At the r2SCAN+rVV10 level, triclinic C17H11N2O4Re in P-1 shows an energy of formation of -0.22 eV/atom. According to HSE06 hybrid DFT, Si substituting for C (6-fold site) in UCrC2 in Pnma (1 in 16) has a density of states within about 0.4 eV of the Fermi level of 0.489 states/eV per atom. According to r2SCAN meta-GGA, orthorhombic BaV(BF4)F6 in Pnma has a quadrupole coupling size (V) of 2.20 MHz, a highest NQR line (V) of 0.472 MHz, a field gradient Vzz (B) of 0.033 ×10²¹ V/m², a field gradient's asymmetry (B) of 0.14, a quadrupole coupling size (B) of 0.033 MHz and a highest NQR line (B) of 0.016 MHz. According to r2SCAN meta-GGA, monoclinic SmEr3S6 in P21/m (at 300 K) has a lattice thermal conductivity (a) of 2.4 W/(m K), a lattice thermal conductivity (b) of 4.4 W/(m K) and a lattice thermal conductivity (c) of 3.3 W/(m K). According to r2SCAN meta-GGA, Na2Cr2HfS6 in C2/m has an energy of formation of -1.43 eV/atom. According to r2SCAN+U+rVV10, tetragonal CsMnIn2Br5 in I4/mcm has a mean spins with what they induce (Mn) of 5 μB. According to DFT (PBEsol), hexagonal aluminium orthophosphate in P6422 has a calculated band gap of 5.49 eV. In the lab, AlPO4 (phase not stated) shows an optical gap of 8.1 eV. According to rVV10, C2INO in P-1 (on the lattice of C2BrNO) has a lowest optical phonon at the zone centre (negative if imaginary) of 38.94 cm⁻¹. At the HSE06 + SOC level, holes in 2H-WS2 in P63/mmc shows a highest power factor over relaxation time (300 K) of 4.8 ×10¹⁰ W/(m K² s) and a highest power factor over relaxation time (900 K) of 27 ×10¹⁰ W/(m K² s). According to HSE06 hybrid DFT, orthorhombic CsAgZnS2 in Cmme has a calculated least direct gap of 3.26 eV and a calculated band gap with spin-orbit coupling of 3.24 eV. When CsAgZnS2 (Cmme) is measured, the band gap is 2.12 eV (UV-vis diffuse reflectance). At the r2SCAN meta-GGA level, orthorhombic LaPdAu2 in Pmmn shows a colour CIELAB (L*) of 71, a colour CIELAB (a*) of 2, a colour CIELAB (b*) of 3 and a colour CIELAB (C*) of 4. According to r2SCAN meta-GGA, cubic Hf2Ir in Fd-3m has a nearest neighbours (Hf–Ir) of 2.70 Å. At the r2SCAN+D4 level, trigonal Bi2Ge2Se5 in P-3m1 shows a density of 6.70 g/cm³ and an energy above competing phases of 44 meV/atom. According to a fit to the RPA's screening (on r2SCAN's bands), monoclinic B4O3N2 in P21/m has an inverse range of the screening of 1.42 Å⁻¹. According to r2SCAN+rVV10, Imma NiFe2O4(100) [spinel (110)] on Pm-3m BaSnO3(110) has a work of separation of 2.85 J/m², a shortest distance across of 1.87 Å and an interface dipole of 0.600 eV. At the r2SCAN meta-GGA level, La3ONSe2 in C2/m (at 300 K) shows a median speed (heat carriers along the worst direction) of 1.3 km/s and a median lifetime (heat carriers along the worst direction) of 13 ps. At the r2SCAN meta-GGA level, monoclinic Ti2Se3 in P21/m shows an elastic constant (C11) of 91.3 GPa, an elastic constant (C12) of 24.6 GPa, an elastic constant (C13) of 36.1 GPa, an elastic constant (C22) of 122 GPa, an elastic constant (C23) of 30.8 GPa and an elastic constant (C33) of 107 GPa. According to r2SCAN meta-GGA, tetragonal Y2Sc4Sn3O2 in I4/mmm has a bulk modulus of 88 GPa. At the r2SCAN+rVV10 level, a cubic TlCl(100)/cubic Cu3VS4(100) stack shows a shortest distance across of 2.22 Å. At the r2SCAN meta-GGA level, PtAs2 in Pa-3 shows an energy above hull of 0.0 meV/atom, a cohesive energy of 4.40 eV/atom, a density of 10.56 g/cm³ and a formation energy with spin-orbit coupling of -0.587 eV/atom. When PtAs2 (Pa-3) is measured, the density is 10.6 g/cm³ (sperrylite) and the formation enthalpy is -176 kJ/mol (at 298 K, from decomposition pressures by torsion effusion). At the r2SCAN+rVV10 level, ScSeBr in Pmmn shows a volume of 26.7 Å³/atom. According to HSE06 hybrid DFT, triclinic Li5Cr2N5 in P-1 has a calculated least direct gap of 0.91 eV. According to r2SCAN meta-GGA, ZrSn3F10 in Cmcm has a distance to the next valence band of 0.03 eV. According to DFT (PBEsol), Si substituting for Sb (site 1 of 4) in Al7P2AsSb4 in R3m (1 in 16) has a substitution energy of 0.75 eV.